Calculated properties

At the r2SCAN meta-GGA level, hexagonal lithium metagermanate (Li2GeO3) (P61, hexagonal) shows a total magnetic moment per atom of 0.00 μB/atom.
At the DFT (PBEsol) level, trigonal BeZn2S2Se (P3m1, trigonal) shows a volume per atom of 18.6 Å^3/atom.
At the r²SCAN+rVV10 level, rhombohedral Li6HgBi (R-3m, rhombohedral) shows a bandwidth of hyperbolic dispersion of 0.00 eV, a chroma in the L*a*b* color space of 20, a lightness in CIE L*a*b* colour space of 57, a redness (a*) of 3, a b* of -20 and a minimum principal-axis plasma energy ħω_p,min of 4.87 eV.
According to r2SCAN meta-GGA, Cr7Se9Br3 (P1) has a volume per atom of 22.3 Å^3/atom.
At the r²SCAN+rVV10 level, tetragonal barium hydride iodide (BaHI) (P4/nmm, tetragonal) shows an electron density-of-states effective mass of 0.50 m₀, a m*e along the lightest axis of 0.40 m₀, a heaviest principal electron mass of 0.84 m₀, a splitting between the lowest and next conduction bands at the conduction band minimum of 1.37 eV, a valence-band DOS effective mass of 0.80 m₀ and a hole effective mass in the lightest direction of 0.55 m₀.
According to r²SCAN+rVV10, rhombohedral Ge4Te3Se (R3m, rhombohedral) has a total magnetic moment per atom of 0.00 μB/atom.
According to PBE0@PBE, tetragonal GaAlN2 (P4/mmm, tetragonal) (+1.5% uniaxial strain along [110], other dimensions held) has a computed lowest direct band-gap energy E_dir of 3.876 eV.
At the HSE06, on the structure from r²SCAN level, scheelite SrWO4 (I41/a) shows a HSE06 electronic dielectric constant of 3.23.
At the r²SCAN+rVV10 level, monoclinic CsLa2I5 (C2/m, monoclinic) shows a volume per atom of 41.6 Å^3/atom.
At the DFT (PBE) level, rhombohedral strontium nitride bromide (Sr2NBr) (R-3m, rhombohedral) shows a min. optical phonon freq. at Γ (imag. as negative) of 73.18 cm^-1, a ⟨ε∞⟩ of 4.985 and an orientationally averaged refractive index in the long-wavelength limit of 2.233.
According to r2SCAN meta-GGA, tetragonal Ta3W2 (I4/mmm, tetragonal) has a volume per atom of 17.1 Å^3/atom.
According to r2SCAN meta-GGA, LiSO3F (C2/m) has a total magnetic moment per atom of 0.00 μB/atom.
At the DFT (PBEsol) level, cristobalite-type boron arsenate (at 5 GPa) shows a lattice parameter a of 4.329 Å, a unit-cell parameter c of 6.787 Å, a volumetric mass density of 3.910 g/cm^3, a nearest-neighbor distance averaged over all atoms of 1.506 Å, a shortest As–X distance (X in the first shell) of 1.709 Å and a longest As bond length in the first coordination shell of 1.709 Å. Experimentally, BAsO4 (I-4) at ambient pressure has a = 4.466, c = 6.814 Å (diffraction). Experimentally, BAsO4 (tetragonal, I-4) at ambient pressure has a density of 3.64 g/cm³ (298 K).
According to r²SCAN+U, Ca2FeAlO5 (Ima2) has a computed min. direct gap of 2.32 eV.
At the r²SCAN+rVV10 level, cubic Sr4GeP4 (P-43n, cubic) shows a volume per atom of 27.0 Å^3/atom.
At the r²SCAN+U level, triclinic TbMnWO6 (P1, triclinic) (remark: 4f levels left out) shows a computed electronic band gap of 1.39 eV.
According to r2SCAN meta-GGA, monoclinic Rb2Au2Cd (C2/c, monoclinic) has a computed electronic band gap of 0.00 eV.
At the optB86b-vdW level, AlB2-type TaB2 (P6/mmm) shows a basal-plane resistivity scaling figure of merit (ρ0λ) of 5.869 10⁻¹⁶ Ω m² and a bulk resistivity × MFP, c direction of 5.806 10⁻¹⁶ Ω m².
According to isotropic Eliashberg theory in PBEsol, trigonal ReTcZn (P-3m1, trigonal) has a superconducting critical temperature Tc from the isotropic Eliashberg equations of 1.9 K.
According to HSEsol, hexagonal RbMgSb (P-6m2, hexagonal) has a computed min. direct gap of 1.38 eV, a volumetric mass density of 3.46 g/cm^3 and a decomposition energy (negative if stable) of 148 meV/atom.
At the PBE+D3(BJ) level, a 2D slab of 3R-niobium disulfide (2 layers) shows a cleaving energy of 0.57 J m-2.
At the PET-OMAD, anharmonic (SCPH), on a structure that the potential relaxed and DFT didn't level, Y2HgS4 (Fd-3m) (temperature: 300) shows a static ω_min in the supercell (SCPH, ML potential, T = 300 K) of 33 cm^-1, a static frequency of the softest cell-doubling mode at 300 K (SCPH, machine-learned potential) of 33 cm^-1, a lowest static optical phonon frequency at Γ, if that mode is polar (SCPH, ML potential, 300 K) of 53 cm^-1, a F_vib(300 K, SCPH, MLIP) of -23.0 meV/atom and a lowest temperature of dynamical stability from SCPH with an MLIP of 0.0 K.
At the DFT (PBEsol) level, TiAl (P2/m) shows a bulk modulus B of 118 GPa. Measurements on TiAl (γ, P4/mmm) find a bulk modulus of 110 GPa (298 K).
At the r2SCAN meta-GGA level, tetragonal NaBaSb (P4/nmm, tetragonal) shows a volume per atom of 35.6 Å^3/atom.
According to PBE+SOC, tetragonal ZrNbC2 (P4/mmm, tetragonal) (1 + 1 superlattice) has a DOS near EF (about ±0.4 eV) of 0.307 states/eV per atom.
According to PET-OMAD-S (machine-learned potential), cubic KTaS3 (Pm-3m, cubic) has a volume per atom of 22.2 Å^3/atom.
At the r2SCAN meta-GGA level, tetragonal ThCoC (P42/mmc, tetragonal) shows a volumetric mass density of 10.10 g/cm^3, a decomposition energy (negative if stable) of 3 meV/atom, an atomisation energy per atom of 6.40 eV/atom and an electronic density of states at the Fermi level N(EF) of 0.45 per eV per atom.
At the r²SCAN+rVV10 level, cubic CsRbAu2 (Fm-3m, cubic) shows a volumetric mass density of 7.29 g/cm^3, a decomposition energy (negative if stable) of 21 meV/atom and an atomisation energy per atom of 2.58 eV/atom.
According to r2SCAN meta-GGA, MgAgAs-type LuPtSb has a computed min. direct gap of 0.13 eV.
According to r2SCAN meta-GGA, rhombohedral Ir3Pt2B (R3m, rhombohedral) has a ΔEf of 0.02 eV/atom.
At the r2SCAN meta-GGA level, orthorhombic SrGeN2 (Cmce, orthorhombic) shows a volumetric mass density of 5.16 g/cm^3 and an atomisation energy per atom of 4.50 eV/atom.
At the r2SCAN meta-GGA level, AgBaCuO4 (C2/m) shows a volumetric mass density of 5.39 g/cm^3, a decomposition energy (negative if stable) of 53 meV/atom and an atomisation energy per atom of 4.09 eV/atom.